First-principles data

[r²SCAN+rVV10] NiWO4 [P2/c], -3% biaxial strain in the (100) plane (remark: not the ground state): maximum atom-resolved spin moment = 1.681 μ_B [measured: unstrained NiWO4 (P2/c): ordered moment = 2.25 μB (single crystal, for Ni, single-crystal neutron diffraction)]
[r²SCAN+rVV10] 1T-PtS2, 600 K: κ-weighted median phonon group velocity for transport along the most conductive direction = 2.6 km s⁻¹, median τph (heat carriers, highest-κ direction) = 20 ps
[r²SCAN] ZnLiPSe4 [I-4, No. 82]: electron effective mass = 1.03 m_e
[r²SCAN] Rh2ScGe2 [I4/mmm, No. 139]: worst-axis ρ0λ = 20.1 ×10⁻¹⁶ Ω m²
[GGA-PBEsol] VScO4 [P2/c, No. 13], at a pressure of 3 GPa: low-frequency dielectric constant = 29.3
[r²SCAN with HSE06 band edges] RhSr2SbO6 [P21/c, No. 14], hydrogen at an interstitial site (H_i): donor level (+/0) below Ec = 0.10 eV
[r²SCAN] CaRu2O6 [P-31m]: calculated E_gap = 1.10 eV
[r²SCAN] Mg4GaSn4 [I4/mmm]: volume-normalised absorption cross-section of a small spherical particle in water over 400–700 nm = 5.7 μm²/μm³, volume-normalised absorption cross-section of a small spherical particle in water over 700–1350 nm = 1.8 μm²/μm³
[r²SCAN+rVV10] R-3m antimony (0001)/P63mc aluminum nitride (11-20) interface (remark: this method failed a lab check: work of separation): ideal work of separation (W_sep) = 0.601 J/m2
[r²SCAN] Mo2Ta6Ti [C2/m, No. 12]: worst-axis ρ0λ = 14.5 ×10⁻¹⁶ Ω m²
[r²SCAN] Rh on Ge(110): interfacial energy σ = -1.39 J/m2
[HSE] half-Heusler SnAuEr(1 0 0), top layer half a plane of Au, then ErSn, from the bulk band edges (remark: 4f levels left out): surface ionization potential (IP) = 3.88 eV
[GGA-PBEsol] YLiRb2I6 [Fm-3m, No. 225]: lowest optical phonon frequency at Γ (imaginary shown as negative) = -27.73 1/cm
[r²SCAN+rVV10] Pnma yttrium scandate (110)/R-3 La4Ti3O12 (0001) interface: ideal work of separation (W_sep) = 2.01 J/m2, shortest interatomic distance across the interface = 2.26 Å, dipole potential step across the interface = 0.603 eV
[r²SCAN] Fe2Ca11N10 [Cm, No. 8]: hull distance = 38 meV/atom, cohesive energy (E_coh) = 4.38 eV atom⁻¹, mass density = 2.87 g/cc
[r²SCAN] ZnNdSbO [P4/nmm, No. 129] (remark: 4f levels left out): hull distance = 0.0 meV/atom, mass density = 6.93 g/cc, formation energy with SOC = -1.841 eV atom⁻¹
[GGA-PBEsol] Ni3S [Cmcm, No. 63], (001) plane strained biaxially by +4.5%, remaining dimensions unchanged: lowest optical phonon frequency at Γ (imaginary shown as negative) = 78.41 1/cm
[G0W0+BSE] MgB2GeO6 [R-3, No. 148], under +1.5% shear between [1-100] and [0001]: binding energy of the first direct exciton = 0.872 eV, energy of the lowest optically active exciton = 6.941 eV, refractive index at 589 nm including excitonic effects = 1.796
[r²SCAN] Ga2Au4TiSc [P4/mmm, No. 123]: worst-axis ρ0λ = 16.2 ×10⁻¹⁶ Ω m²
[r²SCAN+U] Cs4MoF7 [C2/m]: EFG tensor eigenvalue Vzz for Mo = 10.9 ×10²¹ V/m², asymmetry parameter η of the Mo EFG tensor = 0.13, modulus of the molybdenum nuclear quadrupole coupling e²Qq/h = 5.77 MHz, highest Mo NQR frequency = 1.73 MHz
[r²SCAN] CaRuO3 [Pnma], (100) surface: E_vac − EF = 4.50 eV
[r²SCAN] braunite (Mn7SiO12): binding energy per atom relative to free atoms = 5.30 eV atom⁻¹
[LDA] Cd3PbSe2Te2 [Cm, No. 8]: calculated E_gap = 0.70 eV
[r²SCAN with HSE06 band edges] Al2Ca2O5 [Fmmm, No. 69], calcium antisite on the aluminum site (Ca_Al), 8g site at (0.32, 0, 0) (remark: further charges may be stable): zero-phonon line energy E_ZPL for capture of an electron by the defect with charge 0 = 3.85 eV, lattice reorganization energy λ (e⁻ capture, initial q = 0) = 1.51 eV, mean phonon energy Eph for capture of an electron by the 0 charge state = 66 meV, lower bound on the HR factor for electron capture at charge 0 = 22.7, classical ΔEb for nonradiative electron capture at charge 0 = 0.91 eV, emission maximum assuming radiative electron capture by a center of charge 0 = 2.34 eV